Calculated properties

Pb2Sn2ZnTe5 (P3m1); r2SCANh; calculated bandgap: 1.11 eV
Cd3ZnBa (No. 107); vdW-DF2; calculated bandgap: 0.00 eV
K2SrF6 (P-1); r2SCAN; calculated bandgap: 2.22 eV
Tl3OBr (P63/mmc); HSE06; calculated bandgap: 1.84 eV
ordered Ta0.625Nb0.375N (No. 38); HSE12s; calculated bandgap: 0.00 eV
Sn3O4 (No. 14), +3% biaxial (100) strain at constant perpendicular cell length; r2SCAN+rVV10; calculated bandgap: 2.33 eV [expt.: Sn3O4 (P21/c): band gap = 2.46 eV (powder, nanostructure, UV-vis diffuse reflectance)]
InYLi2Br6 (No. 146); r2SCAN+rVV10; calculated bandgap: 3.36 eV
Ba5Sn2O9 (C2); HSE06; calculated bandgap: 4.11 eV
C9H11AlO2Se (No. 2); HSE06; calculated bandgap: 4.72 eV
Ga2CaO4 (No. 11), lattice fixed to that of CaAl2O4; r2SCAN; calculated bandgap: 4.81 eV
VTiBr6 (No. 162), lattice fixed to that of HfVBr6; HSE06+D3(BJ); calculated bandgap: 1.53 eV
Pb2TlKCl6 (No. 146), +3% biaxial (10-10) strain at constant perpendicular cell length; HSE06; calculated bandgap: 3.95 eV
NbTiSe (No. 129); HSE06+D3(BJ); calculated bandgap: 0.00 eV
CaSc2Se4 (Fd-3m); HSE06; calculated bandgap: 2.61 eV
Co12Y2P7 (No. 174); r2SCAN; calculated bandgap: 0.00 eV
VTeS (No. 156); r2SCAN+rVV10; calculated bandgap: 0.00 eV
La3SbO7 (No. 63); HSE06; calculated bandgap: 4.62 eV
PtRuW2 (No. 139); HSE06; calculated bandgap: 0.00 eV
CdFr2S2 (No. 72); r2SCAN+rVV10; calculated bandgap: 2.38 eV
SrO4 (C2/c); HSE06 (remark: doubtful); calculated bandgap: 0.56 eV
Mg3Nb6O11 (P-3m1); HSE06; calculated bandgap: 1.23 eV
YAg3Te3 (R-3); HSE06; calculated bandgap: 1.78 eV
LiBa2O2F (No. 166); r2SCAN+rVV10; calculated bandgap: 3.12 eV
Sc4Pd5Al (P4/mmm); r2SCAN; calculated bandgap: 0.00 eV